rhombohedral CsLuMg$_{6}$S$_{8}$ (R-3m) | HSE06 hybrid DFT | computed E$_{gap}$: 3.51 eV
orthorhombic Ca$_{4}$SeS$_{2}$Te (Pmmm) | HSE06 hybrid DFT | computed E$_{gap}$: 2.73 eV
tetragonal Ir$_{7}$PtBe$_{2}$Ga$_{6}$ (P4mm) | r2SCAN meta-GGA | computed E$_{gap}$: 0.00 eV
cubic Fe$_{22}$ZnC$_{6}$ (Fm-3m) | r2SCAN meta-GGA | computed E$_{gap}$: 0.00 eV
tetragonal Ra$_{3}$Nb$_{2}$S$_{7}$ (I4/mmm) | HSE06 hybrid DFT | computed E$_{gap}$: 0.00 eV
orthorhombic Rb$_{2}$LiInP$_{2}$ (Ibam) | HSE06 hybrid DFT | computed E$_{gap}$: 1.94 eV
monoclinic Rb$_{3}$ErAc$_{2}$Se$_{6}$ (C2/m) | HSE06 hybrid DFT (remark: 4f levels left out) | computed E$_{gap}$: 3.12 eV
tetragonal Pt$_{3}$Ni$_{2}$Cu (P4/mmm) | DFT-LDA | computed E$_{gap}$: 0.00 eV
orthorhombic Cs$_{2}$Au$_{2}$SnS$_{4}$ (Fddd) | HSE06 hybrid DFT | computed E$_{gap}$: 2.99 eV
tetragonal LiY$_{2}$Ag (P4/mmm) | r2SCAN meta-GGA | computed E$_{gap}$: 0.00 eV
dolomite-type SrSn(BO$_{3}$)$_{2}$ (R-3) | HSE06 hybrid DFT | computed E$_{gap}$: 5.77 eV
orthorhombic cobalt monogermanide (Pnma), (010) in-plane biaxial strain of -1% | MS-B86bl | computed E$_{gap}$: 0.00 eV [measured: unstrained CoGe (P213): band gap 0 eV (metallic, no gap)]
triclinic RbHgFe$_{2}$I$_{8}$ (P1) | r2SCAN+U+rVV10 | computed E$_{gap}$: 0.89 eV
monoclinic Au$_{6}$Sn$_{2}$Ge (C2/m) | HSE06 hybrid DFT | computed E$_{gap}$: 0.00 eV
Fe4CoSn4 (I4/m) | r2SCAN meta-GGA | computed E$_{gap}$: 0.00 eV
tetragonal HfPd$_{9}$Te$_{2}$ (P4/mmm) | HSE06 hybrid DFT | computed E$_{gap}$: 0.00 eV
Pb4SnSe2Te3 (I4mm) | LC-ωPBE+SOC | computed E$_{gap}$: 2.38 eV
hexagonal La$_{5}$CuBi$_{3}$ (P6$_{3}$/mcm) | DFT (PBEsol) | computed E$_{gap}$: 0.00 eV
monoclinic IrSiTe (P2$_{1}$/c) | GW (G0W0@r2SCAN) | computed E$_{gap}$: 1.45 eV
rhombohedral TlAg$_{2}$InBr$_{6}$ (R3) | HSE06 hybrid DFT | computed E$_{gap}$: 2.67 eV
monoclinic Rb$_{2}$LaUTe$_{4}$ (P2/m) | HSE06 hybrid DFT | computed E$_{gap}$: 1.25 eV
tetragonal Cs$_{2}$SF$_{4}$Cl$_{2}$ (I4/m) | HSE06 hybrid DFT | computed E$_{gap}$: 3.06 eV
monoclinic C$_{12}$H$_{30}$I$_{4}$N$_{2}$ (C2/m), P = 3 GPa | HSE06 hybrid DFT | computed E$_{gap}$: 2.72 eV
B-vanadium pentoxide (C2/c), +3% [001]/[010] shear strain | evGW0@PBEsol | computed E$_{gap}$: 3.12 eV [measured: unstrained V2O5 (Pmmn): band gap 2.23 eV]